Computed values

Task: estimate the r²SCAN with spin–orbit coupling result for free holes in AlNaSi (P4/nmm) (remark: The undoped crystal's own electrons and holes change the coefficient by 10 μV/K or more up to 10²¹ per cm³ at 300 K, up to 10²¹ at 600 K and up to 10²¹ at 900 K, and the second set's often at heavier doping and lower temperature too. Those values hang on the overlap, and on giving electrons and holes the same relaxation time. r2SCAN can close a real gap. HSE06 gives these bands no gap).
Answer: thermopower S with 1e+18 carriers/cm³ at 300 K 42 uV/K, thermopower S with 1e+19 carriers/cm³ at 300 K 42 uV/K, thermopower S with 1e+20 carriers/cm³ at 300 K 44 uV/K and thermopower S with 1e+21 carriers/cm³ at 300 K 28 uV/K

Q: What does r²SCAN+rVV10 with HSE06 band edges give for cubic BP(100) with an orthorhombic ScAlN2(010) [wurtzite (10-10)] overlayer?
A: The hole barrier from ScAlN2 into BP is -2.90 eV and the electron barrier from BP into ScAlN2 is -0.641 eV.

Q: What does a hybrid's calculation of manganese's light (HSE06 ΔSCF on r²SCAN+U's structure, scaled to measurement) give for O4Rh2Zn spinel?
A: The Mn²⁺ emission energy is 2.241 eV.

Q: What does r²SCAN+rVV10 give for TlHgUCl6 (P-31c)?
A: The nearest-neighbour U–Cl distance is 2.54 Å, the nearest-neighbour Tl–Cl distance is 3.24 Å and the nearest-neighbour Hg–Cl distance is 3.31 Å.

Task: estimate the r2SCAN meta-GGA result for GaSc4Te (Pnma).
Answer: electric field gradient Vzz at Ga -4.88 ×10²¹ V/m², EFG asymmetry (Ga) 0.91, absolute value of the nuclear quadrupole coupling constant of gallium 20.2 MHz, frequency of the uppermost Ga NQR line 11.4 MHz, electric field gradient Vzz at Te 2.49 ×10²¹ V/m² and EFG asymmetry (Te) 0.85

Q: What does HSE06 hybrid DFT give for Cd3Cl3Sb (Pm)?
A: The D_calc is 3.737 g/cc, the mean nearest-neighbour (NN) spacing is 2.594 Å, the a is 7.373 Å, the b-axis lattice constant is 4.650 Å, the unit cell dimension c is 7.375 Å and the angle between the a and c axes of the conventional cell is 96.49 °.

Task: estimate the r²SCAN+rVV10 result for AcCsI6K2 (R3).
Answer: nearest-neighbour Ac–I distance 3.28 Å, nearest-neighbour K–I distance 3.42 Å and nearest-neighbour Cs–I distance 3.73 Å

Task: estimate the r2SCAN meta-GGA result for CrN3Sr (Cmcm).
Answer: number of electrons in occupied 3d states per Cr atom 4.5, occupied Cr 3d band centre relative to EF -3.48 eV, number of electrons in occupied 2p states per N atom 3.8 and occupied N 2p band centre relative to EF -5.14 eV

Q: What does HSE06 hybrid DFT give for YBO3 (R-3c)?
A: The magnetic moment is 0.0 Bohr magnetons per atom.

Q: What does r2SCAN meta-GGA give for In2Na3 (P4_132)?
A: The D_calc is 3.57 g/cc, the decomposition energy (negative if stable) is 22 meV per atom, the cohesive energy (E_coh) is 1.79 eV per atom and the density of states at the Fermi level is 0.41 per eV per atom.

Task: estimate the r²SCAN with HSE06 band edges result for chromium at the erbium position in Bi2ClErO4 (P4/mmm) (in the growth environment that most promotes this defect).
Answer: formation energy in the +3 charge state with the Fermi level at the valence band maximum -0.74 eV, formation energy in the +2 charge state with the Fermi level at the valence band maximum -0.51 eV, formation energy in the +1 charge state with the Fermi level at the valence band maximum 0.44 eV and formation energy in the 0 charge state with the Fermi level at the valence band maximum 1.58 eV

Task: estimate the r2SCAN meta-GGA result for Ba3Rh2Zn7 (I4/mmm).
Answer: volume 26 Å³/atom

Task: estimate the r²SCAN+rVV10 with HSE06 band edges result for rhombohedral LaAlO3(11-20) with a cubic InAs(110) overlayer.
Answer: hole barrier from InAs into LaAlO3 2.92 eV and electron barrier from LaAlO3 into InAs -2.03 eV

Task: estimate the r²SCAN with spin–orbit coupling result for B2O6Sr2Zn (C2/m).
Answer: SOC-induced valence-band spin splitting 0.00 meV, valence-band spin-splitting constant 0.00 eV Å, conduction-electron spin splitting 0.00 meV and linear spin-splitting coefficient of the conduction band 0.00 eV Å

Task: estimate the r²SCAN shifted to the HSE06 gap with spin–orbit coupling result for rock-salt BaPo.
Answer: static index of refraction (electronic only) 2.53, optical dielectric constant 6.41, real refractive index (589 nm) 3.01, direct optical absorption onset E_onset at 1 μm⁻¹ 1.87 eV, theoretical E_onset − Eg 0.53 eV and direct optical absorption onset E_onset at 10 μm⁻¹ 2.35 eV

Task: estimate the r2SCAN meta-GGA result for BaO3Sn (Pnma).
Answer: nearest-neighbour Sn–O distance 1.93 Å and nearest-neighbour Ba–O distance 2.62 Å

Q: What does r2SCAN meta-GGA give for TaWB3 (Cmcm)?
A: The formation enthalpy is -0.6 eV per atom.

Task: estimate the r²SCAN with spin–orbit coupling result for Ag2HgS3SnTe (Cm) (remark: The undoped crystal's own electrons and holes change the coefficient by 10 μV/K or more up to 10¹⁹ per cm³ at 300 K, up to 10²⁰ at 600 K and up to 10²⁰ at 900 K, and the second set's often at heavier doping and lower temperature too. Those values, of which some even have their sign reversed, hang on the gap, and on giving electrons and holes the same relaxation time. r2SCAN usually makes a gap too narrow. HSE06 gives these bands a gap of 0.66 eV).
Answer: 300 K conductivity-to-relaxation-time ratio (undoped) 0.14 ×10¹⁸ per Ω m s, 600 K conductivity-to-relaxation-time ratio (undoped) 1.1 ×10¹⁸ per Ω m s and 900 K conductivity-to-relaxation-time ratio (undoped) 2.6 ×10¹⁸ per Ω m s

Q: What does DFT (PBEsol) give for a neutral vacancy on the sulfur sublattice (next to 1 S and 1 V) in S4SnV (P2_1/c) (calculated in a cell of 24 atoms)?
A: The average outward breathing displacement of the defect's nearest neighbours is -0.120 Å and the maximum change in position of a host atom is 1.013 Å.

Q: What does r2SCAN meta-GGA give for Zn3N2 (Ia-3)?
A: The bulk-to-shear modulus ratio is 2.32, the speed of longitudinal sound waves is 6.07 km s⁻¹, the vt is 3.18 km s⁻¹, the mean acoustic wave velocity is 3.55 km s⁻¹, the Debye temperature θD is 469 K and the minimum phonon thermal conductivity is 1.4 W/(m·K).

Task: estimate the r2SCAN meta-GGA result for rock-salt HRb.
Answer: GH 8.73 GPa, modulus of elasticity (Hill average) 21.13 GPa, C11 28.07 GPa, C12 4.22 GPa, C44 7.07 GPa and maximum phonon frequency at Γ (simulation cell) 588.0 1/cm

Q: What does r2SCAN meta-GGA give for AgO8P2Sb (P-3)?
A: The elastic stiffness C11 is 126 GPa, the elastic stiffness C12 is 14.3 GPa, the elastic stiffness C13 is 23.0 GPa, the elastic stiffness C33 is 37.8 GPa, the elastic stiffness C44 is 20.2 GPa and the elastic stiffness C14 is 17.7 GPa.

Q: What does HSE06 with spin–orbit coupling give for holes in CaTiO3 (Cmcm)?
A: The peak relaxation-time-normalized power factor at 300 K is 11 ×10¹⁰ W/(m K² s), the peak relaxation-time-normalized power factor at 600 K is 28 ×10¹⁰ W/(m K² s) and the peak relaxation-time-normalized power factor at 900 K is 46 ×10¹⁰ W/(m K² s).

Task: estimate the r2SCAN meta-GGA result for B2BaO5Zn (C2).
Answer: elastic stiffness C44 13.6 GPa, elastic stiffness C55 28.7 GPa, elastic stiffness C66 33.1 GPa, elastic stiffness C15 -23.4 GPa, elastic stiffness C25 1.5 GPa and elastic stiffness C35 1.0 GPa